First-principles data

Compound	Space group	System	Theory	Remark	Result	measured
Ba1 In2 Pt1 Rh1	P4/nmm	neutral Rh vacancy (VRh), 30-atom cell, from the pure elements	DFT (r2SCAN)	-	energy of formation 0.69 eV	-
Ga2SeTe2	R-3m	-	optPBE-vdW	-	lowest optical-branch frequency at the BZ center (negative for an imaginary mode) -95.22 1/cm	-
Cu5 Pt6 Sn1	Immm	-	DFT (r2SCAN)	-	DOS at the Fermi level (SOC included) 0.42 per eV per atom	-
Ga2PAs	Cm	+3% biaxial strain in the (010) plane, other dimensions held	TASK	-	calculated E_gap 1.63 eV	unstrained Ga2PAs (alloy, F-43m): band gap = 2.0 eV (300 K)
Ni1 Pb3 Tm5	P6₃/mcm	-	DFT (r2SCAN)	-	nickel electric field gradient (Vzz) -2.31 ×10²¹ V/m²; EFG asymmetry parameter η at the Ni site 0.00; modulus of the nickel nuclear quadrupole coupling e²Qq/h 9.07 MHz; highest NQR transition frequency for Ni 4.53 MHz; lead electric field gradient (Vzz) 28.9 ×10²¹ V/m²; EFG asymmetry parameter η at the Pb site 0.31	-
Hf4 Mn1 Ru3	P4/mmm	-	DFT (r2SCAN)	-	absorption cross section per unit volume of a small sphere in water from 400 to 700 nm 9.5 μm²/μm³; absorption cross section per unit volume of a small sphere in water from 700 to 1350 nm 4.3 μm²/μm³	-
a-SnO₂–Al₂O₃–In₂O₃ (81 mol% SnO₂, 10.7 mol% Al₂O₃, 8.3 mol% In₂O₃)	-	-	r2SCAN+rVV10	a learned potential made the glass	constant-volume specific heat (harmonic approximation, 100 K) 0.158 kJ/(kg K); constant-volume specific heat (harmonic approximation, 150 K) 0.242 kJ/(kg K); constant-volume specific heat (harmonic approximation, 200 K) 0.309 kJ/(kg K); constant-volume specific heat (harmonic approximation, 250 K) 0.361 kJ/(kg K); constant-volume specific heat (harmonic approximation, 300 K) 0.399 kJ/(kg K); constant-volume specific heat (harmonic approximation, 400 K) 0.449 kJ/(kg K)	-
Ba1 Ho1 I1 O6	P312	-	hybrid DFT (HSE06)	4f levels left out	calculated minimum direct band gap 4.13 eV; calculated fundamental gap including spin–orbit effects 4.12 eV; calculated direct band gap with SOC 4.12 eV	-